First-principles data

| compound | space group | system | functional | result | lab value |
|---|---|---|---|---|---|
| KTlO | C2/m | +1.6% uniaxial strain along [100] | HSE12s | theoretical minimum vertical band gap 2.567 eV | - |
| SrSeO4 | I41/a | -2.25% biaxial strain in the (001) plane | B1WC | theoretical minimum vertical band gap 5.670 eV | - |
| Cd$_3$SSe$_2$ | No. 156 | - | r2SCAN-L | theoretical minimum vertical band gap 0.910 eV | - |
| AuK$_4$RbSb$_2$ | No. 166 | - | r2SCAN+D3(BJ) | theoretical minimum vertical band gap 1.542 eV | - |
| cubic AsB | - | - | GW (G0W0 from PBE) | theoretical minimum vertical band gap 4.148 eV | smallest direct gap = 4.12 eV (zinc blende, 300 K, spectroscopic ellipsometry) |
| Pt$_2$Si$_2$TiZr | No. 115 | -0.8% isotropic strain within the (100) plane | GGA-PBEsol | theoretical minimum vertical band gap 1.109 eV | - |
| half-Heusler GeHfPt | No. 216 | - | HSE | theoretical minimum vertical band gap 2.089 eV | - |
| monoclinic Rb₂KTlCl₄ | P2/m | lattice parameters set to Rb₂KTlBr₄ values | HLE16 | theoretical minimum vertical band gap 5.827 eV | - |
| CsLi$_2$O$_4$RbZn$_2$ | No. 21 | +2% uniaxial deformation along [001], cell otherwise fixed | HSE | theoretical minimum vertical band gap 4.019 eV | - |
| ordered Ga$_{0.25}$Al$_{0.75}$N | No. 160 | - | LDA | theoretical minimum vertical band gap 3.208 eV | Ga0.25Al0.75N (alloy, P63mc): band gap = 5.2 eV (film, doped, 295 K, photoluminescence) |
| ZnAl2S2TeSe | P1 | on the lattice of ZnGa2S2TeSe | DD-RSH-CAM | theoretical minimum vertical band gap 3.469 eV; median optical transition energy 6.952 eV | - |
| In3GaTeSe2S | P2/m | +0.75% shear strain between [100] and [010] | optB88-vdW | theoretical minimum vertical band gap 0.389 eV | - |
| CFI$_3$ | No. 62 | 1.5 GPa | LDA | theoretical minimum vertical band gap 1.705 eV | - |
| AlB3N4 | P-4m2 | +1.5% uniaxial strain along [110] | GW (G0W0 from HSE06) | theoretical minimum vertical band gap 5.280 eV | - |
| SiSSe | P21/c | -2% uniaxial strain along [001] | rMS-RPBEl | theoretical minimum vertical band gap 3.340 eV | - |
| ordered In$_{0.5}$Al$_{0.5}$Sb | No. 156 | - | HSE12s | theoretical minimum vertical band gap 1.057 eV | - |